a symmetry test for piezoelectricity gives O5SiSrTi in C2/c a magnitude of the longitudinal piezoelectric coefficient d33 along c of 0.0 pC/N, a maximum thickness-mode coupling k_t² for longitudinal bulk acoustic waves of 0.0 %, a maximum longitudinal piezoelectric strain coefficient of 0.0 pC/N, a highest longitudinal piezoelectric stress constant of 0.00 C m⁻², a maximum effective transverse piezoelectric coefficient e31,f of 0.00 C m⁻² and a maximum longitudinal piezoelectric voltage coefficient of 0 mV m/N.

In the lab, GaPd (P213) shows a volume of 14.68 Å³/atom (295 K, diffraction). r²SCAN predicts that GaPd in Pnma has a mean atomic volume of 15.8 Å³/atom.

r²SCAN predicts that Li7BaZn in P4/mmm has a mean atomic volume of 24.7 Å³/atom.

r²SCAN gives the (21-31) surface of AcInSi in P-6m2 a surface energy per unit area of 0.74 J/m2.

r2SCAN+rVV10 gives AgCoF6 in P-1 a highest magnetic moment on any atom of 2.86 μB, a saturation magnetisation μ_0M_s of 0.00 T and an energy advantage of parallel spin alignment over the best alternative arrangement of -6 meV per magnetic atom.

r2SCAN+rVV10 predicts that Zr2ReNi in Fm-3m has a highest magnetic moment on any atom of 0.56 μB, a saturation magnetisation μ_0M_s of 0.00 T, a modulus of the electron spin polarization P(EF) of 0.0 % and an energy advantage of parallel spin alignment over the best alternative arrangement of -27 meV per magnetic atom.

Experimentally, WB (α, tetragonal Bg α-MoB-type, I41/amd) has a formation enthalpy of -63 kJ/mol, or -0.326 eV/atom (298 K). r²SCAN predicts that tungsten monoboride in I41/amd has a formation energy of 0.83 eV/atom.

r²SCAN gives K2LiFeO4 in C2 a highest magnetic moment on any atom of 2.07 μB, a saturation magnetisation μ_0M_s of 0.00 T and an energy advantage of parallel spin alignment over the best alternative arrangement of -5 meV per magnetic atom.

HSE06 gives CsMoO4Rb in Pnma a mean atomic volume of 22.4 Å³/atom.

r2SCAN+rVV10 gives Ba2YbCl6 in P-3m1 a mean atomic volume of 29.6 Å³/atom.

LDA predicts that lithium carbodiimide in I4/mmm (+5.4% shear strain between [100] and [001]) has a strain-induced change in total energy of 0.499 meV/atom and a σ_shear of 0.281 GPa.

In experiments on unstrained Ta (Im-3m), the volume is 18.01 Å³/atom (diffraction). GGA-PBEsol gives alpha-tantalum metal (+1% biaxial strain in the (001) plane) a mean atomic volume of 17.8 Å³/atom.

HSE06 predicts that LiN4NbSr3 in Pnna has a calculated Eg of 2.93 eV.

r2SCAN+rVV10 gives D03 CoFe3(110) (6.0 Å film) an average DOS within approximately ±0.2 eV of the Fermi level of 0.715 states/eV per atom, a degree of spin polarisation around EF of -65.88 % and a maximum local spin moment of 2.991 μB.

In the lab, CoO2 (Cm) shows a volume of 10.12 Å³/atom (diffraction). r²SCAN predicts that cobalt(IV) oxide in I41/amd has a mean atomic volume of 9.5 Å³/atom.

r2SCAN+U+rVV10 predicts that CoBrCl in I212121 has a mass per unit volume of 3.63 g/cm3 and a decomposition energy (negative if stable) of 62 meV/atom.

r²SCAN predicts that AgFSSr(111) in P4/nmm has a surface energy per unit area of 0.68 J/m2.

In the lab, NbO2F (cubic, Pm-3m) shows a density of 4 g/cm³ (298 K). r2SCAN+rVV10 predicts that niobium dioxide fluoride in P4/mmm has a mass per unit volume of 3.96 g/cm3 and an atomization energy per atom of 6.29 eV/atom.

GGA-PBE predicts that Al5Co in P2/m has an average DOS within approximately ±0.2 eV of the Fermi level of 0.374 states/eV per atom.

r²SCAN predicts that LiCaSb in P-62m has a mass per unit volume of 3.72 g/cm3, a decomposition energy (negative if stable) of 8 meV/atom and an atomization energy per atom of 3.17 eV/atom.

In the lab, unstrained NSbSr3 (cubic antiperovskite, Pm-3m) shows a = 5.173 Å. GGA-PBEsol predicts that antiperovskite NSbSr3 (+1.6% biaxial strain in the (111) plane) has a lattice constant a of 5.173 angstrom, a mass per unit volume of 4.785 g/cm3, a ⟨dNN⟩ of 2.795 angstrom, a min. N–1NN distance of 2.586 angstrom, a largest N–ligand distance in the first coordination shell of 2.586 angstrom and a perpendicular strain ε⊥ along the (111) normal of -0.736 %.

As measured, MnMoO4 (C2/m) has a formation enthalpy of -284.8 kcal/mol (298 K, solution calorimetry). r2SCAN+U+rVV10 predicts that MnMoO4 in I-4 has a formation energy of -1.90 eV/atom.

HSE06 gives LiNdSe2 in P-3m1 (remark: 4f levels left out) a calculated Eg^dir of 2.60 eV.

r²SCAN gives LiSbTe2 in R-3m (temperature: 300, carriers: holes, doping: 19) a valence-band deformation potential of 2.2 eV and an electronic relative permittivity εel provided to AMSET of 17.2.

optB88-vdW gives a sheet of MoS2Se2W in Cm (1 layer) a cleaving energy of 0.42 J/m2.

Experimentally, unstrained ZnO (P63mc) has a volume of 11.90 Å³/atom (293 K, diffraction). RPBE gives wurtzite ZnO in P63mc (-1% biaxial strain in the (0001) plane) a mean atomic volume of 12.5 Å³/atom.

r²SCAN gives ScCuGe in P63mc a mass per unit volume of 6.15 g/cm3, a decomposition energy (negative if stable) of -73 meV/atom, an atomization energy per atom of 4.64 eV/atom and a total DOS at the Fermi energy of 0.12 per eV per atom.

In the lab, undoped NaSb (P21/c) shows a band gap of 0.82 eV. B3LYP+D3(BJ) gives a neutral Na-on-Sb antisite (site 2 of 2) in NaSb in P21/c (32-atom cell) a calculated largest Eg near the Fermi energy of 1.165 eV and a calculated HOMO-LUMO gap of 1.165 eV.

r2SCAN gives 650 °C-grown InSe + 10% GaSe alloy (anion share 0.75, Cd dopant at 10^17.6 atoms/cm³) a base-10 logarithm of the hole concentration per cm³ of 17.43, a log₁₀ of the solute saturation concentration in cm⁻³ of 18.14 and a chemical potential excess over saturation of -0.139 eV.

r²SCAN predicts that GeI6K2O18 in P3 (remark: without LO-TO splitting) has a highest Γ-point phonon frequency of 846 cm-1.

r²SCAN gives Mg3MnO4 in Pm-3m a highest magnetic moment on any atom of 4.08 μB, a saturation magnetisation μ_0M_s of 0.00 T and an energy advantage of parallel spin alignment over the best alternative arrangement of -119 meV per magnetic atom.

r²SCAN gives Fe2Se3S in Pm a mass per unit volume of 6.70 g/cm3 and an atomization energy per atom of 3.64 eV/atom.